Computed values

Compound, Symmetry, Case, lab value, Method, Remark, Result
monoclinic PdAsP, Cc, -, -, HSE06, -, calculated minimum direct energy gap 1.24 eV
ErCu4Al8, I4/mmm, "(101) surface, ending in Al over Cu2Al2", -, r²SCAN, -, work function Φ 4.32 eV
trigonal HfVInC, P3̄m1, on the lattice of TiVInC, -, HSE06, -, N(E) within ~0.2 eV of E_F 0.454 states/eV per atom
orthorhombic Mg₂PtIrO₈, Cmmm, -, -, r²SCAN, -, Pt 5d projected DOS at the Fermi level (states/eV per Pt atom) 0.84; Ir 5d projected DOS at the Fermi level (states/eV per Ir atom) 0.68; O 2p projected DOS at the Fermi level (states/eV per O atom) 0.33
rhombohedral NaLa₂Pt₃As₃, R3̄c, -, -, r²SCAN, -, total magnetic moment per atom 0.00 Bohr magnetons per atom
Ca₀.₂₅La₀.₇₅VO₃, Pnma, randomly substituted solid solution, -, HSE06, -, calculated band gap 1.51 eV
monoclinic RbKNa₂I₄, P2/m, -, -, r²SCAN+rVV10, -, E(VB) − E(VB−1) 0.00 eV
Ba5Hf2N6, P-1, -, -, r²SCAN shifted to the HSE06 gap, -, calculated absorption onset energy minus bandgap 0.28 eV; direct absorption edge (α = 10 μm⁻¹) 3.11 eV; α_dir(589 nm) 0.00 per μm; maximum theoretical PV efficiency for a 0.5-micrometer-thick absorber (direct absorption only) 8.7 %
Ba3Si23, Pm-3n, -, -, r²SCAN, -, Ba 5d projected DOS at the Fermi level (states/eV per Ba atom) 0.96; Si 3p projected DOS at the Fermi level (states/eV per Si atom) 0.30
BaWO₄(001)/Si(100) heterojunction, -, -, -, r²SCAN+rVV10 with HSE06 band edges, -, VBO (BaWO₄ relative to Si) -4.52 eV; CBO (BaWO₄ relative to Si) 0.58 eV
Sc8RuGa2, C2/m, -, -, r²SCAN, -, Bader volume averaged over Sc sites 14.5 Å3; Bader volume averaged over Ru sites 42.1 Å3; Bader volume averaged over Ga sites 36.7 Å3
hexagonal W₂MoSe₆, P6̄m2, "nitrogen substituting for selenium, site 2h at 1/3 2/3 0.41", -, r²SCAN+rVV10 with HSE06 band edges, further charges may be stable, unpaired electron count at charge 0 1; unpaired electron count at charge -1 0.00
tetragonal Y₅CoRh₄, P4/mmm, -, -, r²SCAN, -, L* value 72; CIE a* 6; CIELAB yellow-blue coordinate b* 7; C*_ab 9
tetragonal Sc₃Ge₂, P4/mbm, -, -, r²SCAN, -, total magnetic moment per atom 0.00 Bohr magnetons per atom
monoclinic C₄H₈Cd₃N₆O₁₀S₂, P2₁/c, -, -, r²SCAN+rVV10, -, ⟨q_Bader⟩(Cd) 1.38 e; ⟨q_Bader⟩(C) 1.10 e; ⟨q_Bader⟩(O) -1.38 e; ⟨q_Bader⟩(N) -1.00 e; ⟨q_Bader⟩(H) 0.39 e; ⟨q_Bader⟩(S) 4.06 e
orthorhombic Ag₅(AsO₄)F₂, Amm2, -, -, r²SCAN shifted to the HSE06 gap, -, calculated absorption onset energy minus bandgap 1.01 eV; direct absorption edge (α = 10 μm⁻¹) 3.19 eV; α_dir(589 nm) 0.88 per μm; maximum theoretical PV efficiency for a 0.5-micrometer-thick absorber (direct absorption only) 11.6 %
triclinic C₁₂H₁₀Cl₂HgN₂O₄, P1̄, -4.5% biaxial strain in the (001) plane, "unstrained C12H10Cl2HgN2O4 (P-1): volume 11.63 Å³/atom (298 K, diffraction)", rVV10, -, average volume per atom 10.5 Å^3/atom
Ti2Co2Sn, R-3m, -, -, r²SCAN, -, Ti-site μ_spin magnitude (incl. SOC) 0.56 Bohr magnetons; Co-site μ_spin magnitude (incl. SOC) 1.36 Bohr magnetons; net spin moment with SOC 1.04 μB per formula unit
Ba2SrAg, Pnma, "(100) surface, 12.7 Å film", -, r²SCAN+SOC, -, N(E) within ~0.2 eV of E_F 1.274 states/eV per atom
rock-salt CeS, -, -, bulk modulus 82 GPa, r²SCAN, -, bulk modulus 75 GPa
monoclinic Ge₄Sn₂Te₃Se₃, C2/m, -, -, PET-OMat-S (machine-learned potential), -, average volume per atom 27.4 Å^3/atom
triclinic C₁₅H₁₅FN₂O₂, P1̄, -, -, r²SCAN+rVV10 shifted to the HSE06 gap, -, direct absorption edge (α = 1 μm⁻¹) 4.34 eV; calculated absorption onset energy minus bandgap 0.02 eV; direct absorption edge (α = 10 μm⁻¹) 4.35 eV; α_dir(589 nm) 0.00 per μm; maximum theoretical PV efficiency for a 0.5-micrometer-thick absorber (direct absorption only) 0.0 %
La2TeO6, P21, -, "La2TeO6 (P212121): band gap 4.3 eV (powder, diffuse reflectance)", HSE06, -, calculated band gap 5.03 eV
cubic BaRhIn, P2₁3, -, -, r²SCAN, -, imaginary dielectric function ε_2 (interband only) at 0.5 eV 92; imaginary dielectric function ε_2 (interband only) at 0.75 eV 22; imaginary dielectric function ε_2 (interband only) at 1 eV 19; imaginary dielectric function ε_2 (interband only) at 1.25 eV 20; imaginary dielectric function ε_2 (interband only) at 1.5 eV 21; imaginary dielectric function ε_2 (interband only) at 2 eV 14
rhombohedral Sm, -, -, "a = 3.629, c = 26.2 Å (hexagonal axes, X-ray diffraction)", GGA-PBE, -, lattice parameter a 3.659 Å; cell parameter along the c axis 26.352 Å
hexagonal ScMg₁₅, P6̄m2, -, -, r²SCAN, -, bulk modulus 41 GPa
monoclinic Y₂CoPdO₆, P2₁/c, at 300 K, -, r²SCAN+U, -, lattice thermal conductivity along the a axis within a single 100 nm grain 3.7 W/mK; lattice thermal conductivity along the b axis within a single 100 nm grain 4.2 W/mK; intragrain lattice thermal conductivity along c for a grain size of 100 nm 3.6 W/mK
tetragonal MgCdS₂, P4̄m2, -, -, r²SCAN, without LO-TO splitting, maximum zone-center phonon frequency (no LO-TO splitting) 371 1/cm
MgCu2-type BaPd₂, -, -, -, r²SCAN+rVV10, -, heat of formation -0.66 eV per atom
tetragonal W₂Ru₃Ga, P4/mmm, -, -, r²SCAN, -, W 5d orbital occupancy per atom 4.7; centroid of the occupied W 5d PDOS (E_F = 0) -3.04 eV; Ru 4d orbital occupancy per atom 7.3; centroid of the occupied Ru 4d PDOS (E_F = 0) -2.81 eV; Ga 4s orbital occupancy per atom 1.0; centroid of the occupied Ga 4s PDOS (E_F = 0) -7.71 eV
tetragonal Ba₃Fe₂O₆, I4/mmm, -, -, r²SCAN, -, "r2SCAN BTE mean free path Λ_50 at 50% thermal conductivity accumulation at 300 K 26.9 nm; four-phonon contribution to the total scattering rate of heat-carrying phonons at 300 K (BTE, r2SCAN) 4.6 %; lattice thermal conductivity enhancement on isotopic purification at 300 K (r2SCAN) 0.2 %"
trigonal GaGeO₃, P3̄1m, "temperature: 300, mass of: Ga, mass: 280.0", -, "Boltzmann equation in the hybrid HSE06, with Ga's mass set to 280", -, "average lattice thermal conductivity at 300 K from the Boltzmann transport equation (HSE06, mass of one element changed) 20.23 W/mK; κ_L along the highest-κ_L direction with one element's mass modified (BTE, HSE06, 300 K) 22.31 W/mK; lattice thermal conductivity along the least conductive direction at 300 K (BTE, HSE06, atomic mass of one element changed) 16.05 W/mK; κ_ph along the most conductive direction divided by κ_ph along the least conductive at 300 K (Peierls–Boltzmann equation, HSE06, one element's mass artificially changed) 1.39; average κ_L without isotope scattering at 300 K (HSE06 BTE, one element's mass modified) 20.74 W/mK; average phonon linewidth-to-frequency ratio at 300 K from the HSE06 Boltzmann transport equation with the mass of one element altered 1.11 %"